We ran r²SCAN on monoclinic NiP2 (C2/c) (at 300 K) and found that its single-grain lattice thermal conductivity κ_l (a axis, 100 nm grain) is 14 W/(m·K), its lattice thermal conductivity κ_L of an individual 100 nm crystallite along the b axis is 23 W/(m·K) and its c-axis lattice thermal conductivity of a single 100 nm grain is 27 W/(m·K).
We ran r²SCAN with HSE06 band edges on an iron-for-gallium substitution (FeGa) in GaAl3N4 (No. 31) and found that its transition level ε(2+/+) measured down from the CBM is 4.71 eV, its transition level ε(+/0) measured from the VBM is 0.76 eV, its transition level ε(+/0) measured down from the CBM is 4.20 eV, its transition level ε(0/−) measured from the VBM is 3.57 eV and its transition level ε(0/−) measured down from the CBM is 1.40 eV.
When hexagonal zinc sulfide (+4.5% shear strain between [1-100] and [0001]) is calculated with HISS, the theoretical E_g^dir is 3.913 eV, the E(ε) − E(0) is 3.904 meV atom⁻¹ and the τ_shear is 1.416 GPa. Measurements on unstrained ZnS (P63mc) find a band gap of 3.87 eV.
We ran GGA-PBEsol on HfPtPdAg (No. 119) and found that its min. optical phonon freq. at Γ (imag. as negative) is 116.0 cm^-1.
We ran r²SCAN+rVV10 with HSE06 band edges on a LaAlO3(100) (Pm-3m)/AlGa3N4(010) (Cm) [wurtzite (11-20)] heterostructure and found that its VBO (LaAlO3 − AlGa3N4) is -1.59 eV and its CBO (LaAlO3 − AlGa3N4) is -0.46 eV.
When HfZrS6 (No. 6) is calculated with r²SCAN+rVV10 and r²SCAN (remark: signs depend on the cell's orientation), the piezoelectric coefficient d11 is 0.0 pC/N, the piezoelectric coefficient d12 is 0.0 pC/N, the piezoelectric coefficient d13 is 0.1 pC/N, the piezoelectric coefficient d15 is 0.7 pC/N, the piezoelectric coefficient d24 is 0.2 pC/N and the piezoelectric coefficient d26 is 0.0 pC/N.
When free holes in Li2In2SiS6 (No. 9) is calculated with HSE06 with spin–orbit coupling, the thermoelectric power at 900 K and a carrier density of 1e+18 cm⁻³ is 753 μV K⁻¹, the thermoelectric power at 900 K and a carrier density of 1e+19 cm⁻³ is 555 μV K⁻¹, the thermoelectric power at 900 K and a carrier density of 1e+20 cm⁻³ is 358 μV K⁻¹ and the thermoelectric power at 900 K and a carrier density of 1e+21 cm⁻³ is 173 μV K⁻¹.
We ran r²SCAN shifted to the HSE06 gap on Li4GaIrO6 (No. 5) and found that its b-axis refractive index at 589 nm is 0.18, its index of refraction along a at a wavelength of 589 nm is 0.46 and its n(589 nm, E ⊥ ab) is 2.57.
When ZrNbV4 (No. 216) (-0.5% uniaxial strain along [111]) is calculated with GGA-PBEsol (remark: without LO-TO splitting), the maximum zone-center phonon frequency (no LO-TO splitting) is 311 cm^-1.
We ran r²SCAN on La2Mg6Sn3 (No. 189) and found that its volume per atom is 26.5 Å3/atom.
We ran GGA-PBEsol on ZrVC (No. 11) and found that its formation enthalpy is -0.46 eV atom⁻¹.
We ran r²SCAN on zinc-blende GaP (F-43m) and found that its powder SHG coefficient is 35.6 pm/V, its maximum second-order NLO coefficient d for co-polarized fundamental and SH waves is 48.6 pm/V, its n is 3.06 and its Miller's ratio is 0.061 pm/V. When it is measured, the refractive index is 3.31 (typical value).
We ran HSE on InGa4Al3As8 (No. 6) and found that its theoretical widest band gap in the vicinity of the Fermi level is 1.472 eV and its theoretical highest occupied to lowest unoccupied eigenvalue gap is 1.472 eV.
We ran r²SCAN on Ti6PtGa5 (No. 71) and found that its stiffness matrix element C44 is 102 GPa, its stiffness matrix element C55 is 71.4 GPa and its stiffness matrix element C66 is 111 GPa.
We ran HSE on Ba5CuO(PO4)3 (No. 176) and found that its magnetic moment is 0.00 μ_B/atom.
We ran GGA-PBEsol on Sc3InGaN5 (No. 44) (-4.5% biaxial strain in the (001) plane, other dimensions held) and found that its hole conductivity effective mass (directional harmonic mean) is 0.461 m_0, its E(ε) − E(0) is 80.48 meV atom⁻¹ and its mean in-plane normal stress in the tension-positive convention is -28.05 GPa.